compound & symmetry & system & theory & remark & calculated energy band gap [eV] & experimental value \\
\hline
Zr$_2$GaSb$_3$ & P$\bar{4}$m2 & [100], [001] shear strain component = +3.6% & HSE & - & 0.00 & - \\
Ba$_5$AuO & C2/c & - & HSE & - & 0.00 & - \\
Au$_5$Sn & R32 & uniaxial strain ε = +0.75% along [0001] & HISS & - & 0.00 & unstrained Au5Sn (R32): band gap = 0 eV (a metal, no gap) \\
B2 RuAl & Pm-3m & -2.4% uniaxial strain along [001] & r2SCAN+SOC & - & 0.00 & unstrained RuAl (Pm-3m): band gap = 0 eV (metallic, no gap) \\
Sc$_2$Ti$_2$BiSb & I4mm & - & HSE & - & 0.00 & - \\
zinc-blende beryllium selenide & - & - & r2SCANh & - & 3.65 & band gap = 4.0 eV \\
PdAu$_3$Ga$_6$ & P3m1 & - & GGA-PBEsol & - & 0.00 & - \\
CaHg$_2$Sb$_2$ & P$\bar{3}$m1 & - & GGA-PBEsol & - & 0.00 & - \\
aluminum telluride(010) surface & Cc & t$_{film}$ = 6.3 Å & sX-LDA & - & 1.40 & bulk Al2Te3 (hexagonal, P63mc): band gap = 2.3 eV \\
Ga$_4$NAs$_2$Sb & I$\bar{4}$ & - & HSE & - & 0.40 & - \\
vanadium dioxide & C2 & - & r2SCAN+U & - & 0.22 & VO2 (monoclinic M): band gap = 0.7 eV (approximate, insulating low-temperature phase) \\
Ca$_4$GeSe$_5$ & I4 & - & HSE & - & 2.79 & - \\
Rb2In3 & I4/mmm & - & HSE & - & 0.49 & - \\
α-lithium iron phosphate & - & - & HSE & - & 4.15 & - \\
YAgSn & P-62m & - & r²SCAN & - & 0.00 & - \\
Sr3IO7 & Cm & - & r²SCAN & - & 1.43 & - \\
Pd$_8$AgBi$_2$ & Immm & - & r²SCAN & - & 0.00 & - \\
Sc$_2$S & P$\bar{3}$m1 & uniaxial strain ε = +2.4% along [1$\bar{1}$00] & HSE & - & 0.00 & - \\
Cs2BeS2 & P21/c & - & HSE & - & 3.85 & - \\
C5H12ClN & P21/c & - & HSE & - & 5.93 & - \\
Sr$_2$WO$_5$ & C2/c & under biaxial strain of +2.4% in the (001) plane & GGA-PBEsol & - & 2.26 & unstrained Sr2WO5 (Pna21): band gap = 4.0 eV (powder, UV-vis diffuse reflectance) \\
Cu$_6$Fe$_2$SnS$_8$ & P$\bar{4}$m2 & - & BEEF-vdW & not the ground state & 0.00 & - \\
Zr$_2$NbC$_2$N & I4/mmm & - & HISS & - & 0.00 & - \\
Fe$_5$Pt$_4$Pd & Pmmm & at a pressure of 12 GPa & AM05 & - & 0.00 & - \\
Rb$_3$Dy$_3$TeS$_8$ & R$\bar{3}$m & - & HSE & 4f levels left out & 2.48 & - \\
SiC & P-6m2 & -3% uniaxial strain along [0001], other dimensions held & evGW0@r2SCAN & - & 2.46 & unstrained SiC (phase not stated): band gap = 3.0 eV (298 K) \\
tantalum oxynitride & Pca2$_1$ & - & HSE & - & 2.92 & TaON (β): band gap = 2.4 eV \\
A15 trichromium silicide & - & - & r²SCAN & - & 0.00 & band gap = 0 eV (A15, metallic, no gap) \\
Sc$_8$C$_3$Se$_2$ & C2/m & - & r²SCAN & - & 0.00 & - \\
CaSc2O4 & Pnma & at 20 GPa & ωB97X & - & 10.46 & - \\
LaY4Te6 & Cmcm & - & HSE & - & 0.00 & - \\
SrY$_2$Si$_6$ & P6/mmm & - & r²SCAN & - & 0.00 & - \\